| Compound | Space group | System | Method | Remark | Result | experimental value |
|---|---|---|---|---|---|---|
| tetragonal Li3Zn2Be8B3O16 | P-4, tetragonal | - | r²SCAN | - | calculated Eg^dir 6.20 eV | - |
| PbGeTeS | R3m | - | HSE | - | calculated Eg^dir 1.09 eV | - |
| tetragonal ordered CdSe0.75S0.25 | I-42m, tetragonal | - | HSE | - | calculated Eg^dir 1.65 eV | - |
| orthorhombic K2Mn3Po4 | Ibam, orthorhombic | - | HSE | - | calculated Eg^dir 2.12 eV | - |
| rhombohedral Bi2MgTe4 | R-3m, rhombohedral | - | HSE | - | calculated Eg^dir 0.99 eV | - |
| monoclinic PdAuF6 | P21/c, monoclinic | - | r2SCAN+rVV10 | - | calculated Eg^dir 0.84 eV; calculated band gap in the presence of spin-orbit coupling 0.52 eV | - |
| monoclinic CsHgTe | C2/m, monoclinic | - | HSE | - | calculated Eg^dir 2.08 eV; calculated band gap in the presence of spin-orbit coupling 1.85 eV | - |
| cubic BaLaInSiO6 | F-43m, cubic | - | HSE | - | calculated Eg^dir 4.55 eV | - |
| chalcopyrite AIS | - | r2SCAN-optimized structure | LC-ωPBE | - | calculated Eg^dir 6.27 eV | band gap = 1.9 eV (chalcopyrite, 298 K, low-temperature form) |
| monoclinic GaCrF4 | C2/c, monoclinic | - | r2SCAN+U | - | calculated Eg^dir 1.78 eV | - |
| monoclinic K3SmAs2S8 | C2/c, monoclinic | geometry optimized at the r²SCAN+rVV10 level | HISS | 4f levels left out | calculated Eg^dir 3.38 eV | band gap = 2.2 eV (UV/vis/NIR spectroscopy) |
| monoclinic Be2CoBr6 | C2/c, monoclinic | - | r2SCAN+U+rVV10 | - | calculated Eg^dir 3.00 eV | - |
| triclinic Ni6O7 | P1, triclinic | - | HSE | - | calculated Eg^dir 1.93 eV; crystal density 6.25 g/cm^3; energy relative to the most stable decomposition products 103 meV/atom | - |
| rhombohedral ZnPdF6 | R-3, rhombohedral | - | HSE | - | calculated Eg^dir 3.87 eV | - |
| Ni2Co3Te3O16 | Cm | - | r2SCAN+U | - | calculated Eg^dir 0.50 eV; calculated band gap in the presence of spin-orbit coupling 0.39 eV | - |
| triclinic CsOsHCl6 | P-1, triclinic | - | HSE | - | calculated Eg^dir 1.67 eV | - |
| C2H6BiN9OS | P-1 | - | HSE | - | calculated Eg^dir 3.88 eV; calculated band gap in the presence of spin-orbit coupling 3.11 eV; calculated direct gap Eg,dir with spin-orbit coupling included 3.25 eV | - |
| monoclinic SnCl4·8H2O | C2/c, monoclinic | - | HSE | - | calculated Eg^dir 5.12 eV; calculated band gap in the presence of spin-orbit coupling 5.03 eV; calculated direct gap Eg,dir with spin-orbit coupling included 5.11 eV | - |
| monoclinic Tl2ThSnTe4 | P2/m, monoclinic | - | HSE | - | calculated Eg^dir 1.12 eV; calculated band gap in the presence of spin-orbit coupling 0.96 eV; calculated direct gap Eg,dir with spin-orbit coupling included 1.09 eV | - |
| monoclinic Rb2BaHgF8 | P2/m, monoclinic | - | HSE | - | calculated Eg^dir 1.74 eV; calculated band gap in the presence of spin-orbit coupling 1.74 eV | - |
| rhombohedral ScAlO3 (scandium aluminate) | R3c, rhombohedral | - | HSE | - | calculated Eg^dir 6.80 eV | - |
| trigonal Na2Mg6(CO3)7 | P321, trigonal | - | HSE | - | calculated Eg^dir 7.16 eV; crystal density 2.92 g/cm^3; energy relative to the most stable decomposition products 13 meV/atom | - |
| rhombohedral Na3Tl(NO3)4 | R32, rhombohedral | - | HSE | - | calculated Eg^dir 4.83 eV; calculated band gap in the presence of spin-orbit coupling 4.78 eV; calculated direct gap Eg,dir with spin-orbit coupling included 4.79 eV | - |
| NdSF | P4/nmm | - | HSE | 4f levels left out | calculated Eg^dir 2.15 eV | smallest direct gap = 2.68 eV (optical) |
| SrCo2(PO4)2·2H2O | C2/m | - | HSE | - | calculated Eg^dir 4.62 eV | - |
| BeInAlSiN4 | Pc | - | HSE | - | calculated Eg^dir 4.31 eV; crystal density 4.73 g/cm^3 | - |
| monoclinic SnGe4O9 | C2, monoclinic | - | r²SCAN | - | calculated Eg^dir 3.99 eV | - |
| monoclinic LiMn2P3O10 | P21/m, monoclinic | - | HSE | - | calculated Eg^dir 5.67 eV | - |
| orthorhombic TlTaS3 | Pnma, orthorhombic | r2SCAN-optimized structure | G0W0@r2SCAN | - | calculated Eg^dir 1.43 eV | optical gap = 0.78 eV (at an unstated temperature) |
| orthorhombic BiSbAs2 | Pmc21, orthorhombic | - | HSE | - | calculated Eg^dir 0.47 eV | - |
| monoclinic Ca3Fe2Si4O14 | C2/c, monoclinic | - | HSE | - | calculated Eg^dir 3.30 eV | - |
| monoclinic Ho2HgO4 | C2/m, monoclinic | - | HSE | 4f levels left out | calculated Eg^dir 3.76 eV; calculated band gap in the presence of spin-orbit coupling 3.66 eV; calculated direct gap Eg,dir with spin-orbit coupling included 3.77 eV | - |